According to DFT (r2SCAN), SrNpN3 (Ibam) has a calculated density of 8.19 g/cm^3, an energy relative to the most stable decomposition products of 14 meV atom⁻¹ and a cohesive energy of the solid of 5.27 eV per atom. According to DFT-LDA, calcite-type ScBO3 has a conduction-band effective mass of 1.42 m_0. According to PBE+D3(BJ), a 2D sheet of HfPtS4 (P2/m) (2 layers thick) (remark: doubtful: the cells may differ in a second way, such as a distortion that only some of them made, so their differences needn't come from the stated change) has a cleavage energy Ecl of 0.3 J/m2. At the DFT (PBEsol) level, Mg2GeSiN4 (P21) shows a lattice parameter along the a axis of 5.393 Å, a unit-cell edge length b of 5.076 Å and a c-axis lattice parameter of 6.555 Å. At the DFT (r2SCAN) level, CaBiTe2 (R-3m) shows a formation energy from the elements of -0.8 eV per atom. At the r2SCAN+rVV10 level, ScGaAlN3 (P3m1) shows a directionally averaged hole effective mass (harmonic mean) of 0.698 m_0. At the PET-OMAD-S (machine-learned potential) level, wurtzite GaN (P63mc) shows a bulk elastic modulus of 182 GPa. Measurements on it find a bulk modulus of 210 GPa (hexagonal, Voigt average of measured single-crystal stiffnesses). According to DFT-LDA, hexagonal BN has a cell volume per atom of 9 Å³ per atom. In experiments on it, the volume is 9.04 Å³/atom (diffraction). At the DFT (r2SCAN) level, Mg4In5 (I4/mmm) shows a cell volume per atom of 23 Å³ per atom. According to hybrid DFT (HSE06), NaCl3 (P212121) has a calculated direct gap Eg^dir of 4.11 eV. According to optB88-vdW, Zn substituting for Si (site 4 of 4) in HfTiIr2Si4 (Pm) (under +2% of biaxial strain in the (001) plane (on the ordered crystal's own axes), 12.5% Zn) has a DOS within ~0.4 eV of EF of 0.495 states/eV per atom. According to DFT-LDA, TiVSi2 (P4/mmm) has a cell volume per atom of 15 Å³ per atom. According to r2SCAN+U, CaFe2O4 (Cmc21) has a calculated density of 3.84 g/cm^3 and an energy relative to the most stable decomposition products of 70 meV atom⁻¹. As measured, CaFe2O4 (Pnma) has a density of 4.68 g/cm³. According to DFT (PBEsol), cuprite Cu2O (biaxially strained by -0.5% in the (001) plane) has a cell volume per atom of 13 Å³ per atom. Measurements on unstrained Cu2O (Pn-3m) find a volume of 12.96 Å³/atom (diffraction). At the r2SCAN+D4 with independent particles and HSE06's gap, where absorption reaches 1 per μm level, Au4BrCl3 (Pmm2) (gap: HSE06, wavelength: 589, thickness: 500) (remark: by direct transitions alone, 0.45 eV above the indirect gap) shows an E(α = 1 μm⁻¹) of 3.14 eV. At the DFT (r2SCAN) level, simple cubic BaBiO3 shows a calculated density of 7.85 g/cm^3, an energy relative to the most stable decomposition products of 27 meV atom⁻¹, a cohesive energy of the solid of 4.54 eV per atom and a total DOS at the Fermi energy of 0.16 per eV per atom. Experimentally, BaBiO3 (orthorhombic) has a density of 7.88 g/cm³. At the HSE06@PBE level, SrHgO2 (R-3m) shows a calculated direct gap Eg,dir of 4.314 eV. According to DFT (PBEsol), BeZn3S4 (P-43m) has a low-frequency dielectric constant of 9. According to DFT (PBE), Ho2O2BrCl (Pmma) (remark: 4f levels left out) has a calculated band-gap energy of 4.7 eV. At the DFT (r2SCAN) level, Nb6SnTe (Pm-3) shows a cell volume per atom of 18 Å³ per atom. According to RPBE, ThRu3Si2 (P6/mmm) (compare: mixture) has a RPBE band gap of 0.00 eV. At the hybrid DFT (HSE06) level, Li2BePCl (P4/nmm) shows a calculated direct gap Eg^dir of 2.20 eV. According to DFT (r2SCAN), the Mn2Co2N (101) surface (P4/mmm) has a WF of 3.7 eV. According to DFT (r2SCAN), Ta2MoN3 (P-6) has a single-crystal elastic constant C33 of 596.4 GPa, a single-crystal elastic constant C44 of 155.2 GPa, a direction-averaged Drude plasma frequency of 4.074 eV, an in-plane Drude plasma frequency of 4.162 eV, a Drude ħω_p (c-axis component) of 3.893 eV and a product of resistivity and electron mean free path, averaged over directions of 12.79 10⁻¹⁶ Ω m².